First-principles data

r2SCAN gives Pb3ZrTi2O9 (Pmm2) a na of 2.433, a refractive index nb (E ∥ b) of 2.442 and an index of refraction for c-polarized light of 2.373. r2SCAN predicts that 6H-SiC (P63mc) has an ordinary refractive index of 2.557 and an index of refraction for c-polarized light of 2.597. When it is measured, the refractive index is 2.647 (6H, at 589 nm, in the basal plane) and the refractive index is 2.69 (6-layer polytype, at 589.3 nm, along c). r2SCAN predicts that PrBS3 (Pna21) has a na of 2.390, a refractive index nb (E ∥ b) of 2.510 and an index of refraction for c-polarized light of 2.498. r2SCAN and r2SCAN+rVV10 gives In4SiS4 (Cc) a refractive index with the optical electric field at polar angle 69° from the z-axis and azimuthal angle 180° from the x-axis of 3.122, a refractive index with the optical electric field at polar angle 21° from the z-axis and azimuthal angle 0° from the x-axis of 3.286 and a refractive index nb (E ∥ b) of 3.617. r2SCAN gives Mg3In2S6 (R3) an ordinary refractive index of 2.122 and an index of refraction for c-polarized light of 2.119. r2SCAN and r2SCAN+rVV10 predicts that Y3AlSe6 (Cmc21) has a na of 2.606, a refractive index nb (E ∥ b) of 2.546 and an index of refraction for c-polarized light of 2.577. r2SCAN predicts that Au3NbTe2Se2 (Cmm2) has a na of 3.057, a refractive index nb (E ∥ b) of 3.037 and an index of refraction for c-polarized light of 2.968. r2SCAN gives trigonal Se (P3121) an ordinary refractive index of 2.990 and an index of refraction for c-polarized light of 3.765. In the lab, it shows a refractive index of 3 (at 589 nm, in the basal plane, uniaxial form) and a refractive index of 3.573 (trigonal, class 32, single crystal, at 1150 nm, along c). r2SCAN gives Ag2AuPS4 (Fmm2) a na of 2.790, a refractive index nb (E ∥ b) of 2.538 and an index of refraction for c-polarized light of 2.539. r2SCAN predicts that Ag2HfF6 (P-62m) has an ordinary refractive index of 1.727 and an index of refraction for c-polarized light of 1.737.